{"compound": "trigonal BeZn2S3", "space_group": "P3m1", "system": "+3% biaxial (10-10) strain at constant perpendicular cell length", "method": "GLLB-SC", "computed direct band gap [eV]": 4.086}
{"compound": "rhombohedral ordered CdSe0.25Te0.75", "space_group": "R3m", "method": "AM05", "computed direct band gap [eV]": 0.446}
{"compound": "Nowotny–Juza LiZnP", "method": "HSE06@PBE", "computed direct band gap [eV]": 2.624}
{"compound": "dolomite-type SrB2SnO6", "space_group": "R-3", "method": "LAK", "computed direct band gap [eV]": 5.252}
{"compound": "monoclinic Hf2ZrSe6", "space_group": "C2/m", "method": "GLLB-SC", "computed direct band gap [eV]": 0.934}
{"compound": "zinc blende GaP", "space_group": "F-43m", "expt.": "smallest direct gap 2.9 eV (sphalerite)", "method": "GW (G0W0 from LDA)", "computed direct band gap [eV]": 2.655}
{"compound": "orthorhombic GaAl2Sb3", "space_group": "Imm2", "method": "HSE06@PBE", "computed direct band gap [eV]": 1.335}
{"compound": "trigonal SrMg2As2", "space_group": "P-3m1", "method": "HSE06@PBE", "computed direct band gap [eV]": 2.349}
{"compound": "PtS", "space_group": "P42/mmc", "system": "at 10 GPa", "expt.": "PtS (tetragonal, B17, P42/mmc): band gap 0.64 eV (polycrystal, thermal gap, p-type)", "method": "HSE06@PBE", "computed direct band gap [eV]": 1.750}
{"compound": "monoclinic ordered Mg0.75Hg0.25Se", "space_group": "Pm", "method": "r2SCAN+D3(BJ)", "computed direct band gap [eV]": 1.681}
{"compound": "WMoS2Se2", "space_group": "Cm", "system": "sheet, 1 layer", "expt.": "WMoS2Se2 (alloy, P63/mmc): optical gap 1.74 eV (nanostructure, UV-Vis absorbance)", "method": "DFT-LDA", "computed direct band gap [eV]": 1.497}
{"compound": "trigonal ordered In0.5Al0.5P0.5As0.5", "space_group": "P3m1", "system": "+2.4% biaxial (0001) strain at constant perpendicular cell length", "method": "GGA-PBE", "computed direct band gap [eV]": 1.016}
{"compound": "tetragonal ordered Mg0.5Cd0.5Se", "space_group": "P-4m2", "method": "GGA-PBEsol", "computed direct band gap [eV]": 1.430}
{"compound": "sinoite (Si2N2O)", "system": "under an applied pressure of 4 GPa", "method": "PBE+D3(BJ)", "computed direct band gap [eV]": 5.463}
{"compound": "ordered In0.5Ga0.5S", "system": "sheet", "method": "DFT-LDA", "computed direct band gap [eV]": 1.938}
{"compound": "ZrS2", "system": "sheet, bilayer, one layer rotated by 180°, S directly above S", "method": "PBE+D3(BJ)", "computed direct band gap [eV]": 1.638}
{"compound": "zinc-blende GaN", "space_group": "F-43m", "system": "+2.4% uniaxial strain along [001], other dimensions held", "expt.": "unstrained GaN (zincblende, F-43m): band gap 3.23 eV (direct, modulated photoreflectance)", "method": "GW (G0W0 from PBE)", "computed direct band gap [eV]": 2.170}
{"compound": "T2-MgAl2C2", "space_group": "P-3m1", "system": "-1.6% biaxial strain in the (11-20) plane", "method": "HSE06 hybrid DFT", "computed direct band gap [eV]": 3.853}
{"compound": "orthorhombic AlB3N4", "space_group": "Imm2", "system": "under an applied pressure of 4.5 GPa", "method": "HSE03", "computed direct band gap [eV]": 3.777}
{"compound": "cubic VRuSb", "space_group": "F-43m", "system": "fixed NbRuSb cell", "method": "HSE06+SOC", "computed direct band gap [eV]": 1.580}
{"compound": "Ge2ScSb3Se8", "space_group": "C222", "method": "GGA-PBE", "remark": "doubtful: the gap is so narrow that the bands may be crossed or inverted", "computed direct band gap [eV]": 0.220}
{"compound": "CaMg2Sb2", "space_group": "P-3m1", "method": "GLLB-SC", "computed direct band gap [eV]": 2.446}
{"compound": "Zn2HfTiO6", "space_group": "C2/m", "method": "PBE0", "computed direct band gap [eV]": 4.930}
{"compound": "w-BN", "space_group": "P63mc", "system": "(11-20) surface, 3.8 Å film", "expt.": "BN (hexagonal (layered), P63/mmc): smallest direct gap 6.42 eV (film, 300 K, photocurrent excitation spectroscopy)", "method": "GGA-PBE", "computed direct band gap [eV]": 2.720}
{"compound": "(11-20)-oriented rhombohedral ordered Cs0.5Rb0.5Cl0.5I0.5 surface", "space_group": "R3m", "system": "10.2 Å thick film", "method": "HSE06 hybrid DFT", "computed direct band gap [eV]": 4.465}
{"compound": "(100)-oriented monoclinic GaAlO3 surface", "space_group": "C2/m", "system": "11.7 Å thick film", "expt.": "GaAlO3 (alloy, R-3c): band gap 6.45 eV (film, XPS energy-loss onset)", "method": "HSE06@PBE", "computed direct band gap [eV]": 4.985}
{"compound": "2H-Si0.5Ge0.5", "system": "(0001) in-plane biaxial strain of -0.8%", "method": "GW (G0W0 from PBE)", "computed direct band gap [eV]": 1.063}
{"compound": "ZnHfSb2", "space_group": "R3m", "system": "(11-20) surface, 4.5 Å film", "method": "HSE06@PBE", "computed direct band gap [eV]": 1.326}
{"compound": "nitratine (NaNO3)", "method": "DFT-LDA", "computed direct band gap [eV]": 3.203}
{"compound": "c-Si", "system": "under an applied pressure of 4.5 GPa", "expt.": "Si (Fd-3m) at ambient pressure: smallest direct gap 3.4 eV (300 K)", "method": "SCC-DFTB (tight binding)", "computed direct band gap [eV]": 1.739}
{"compound": "CdBr2", "system": "sheet, 2L, θ = 0°, Br aligned over a deeper Br atom", "method": "HSEsol", "computed direct band gap [eV]": 4.206}
{"compound": "trigonal AlBP2", "space_group": "P3m1", "method": "HSE06 hybrid DFT", "computed direct band gap [eV]": 2.096}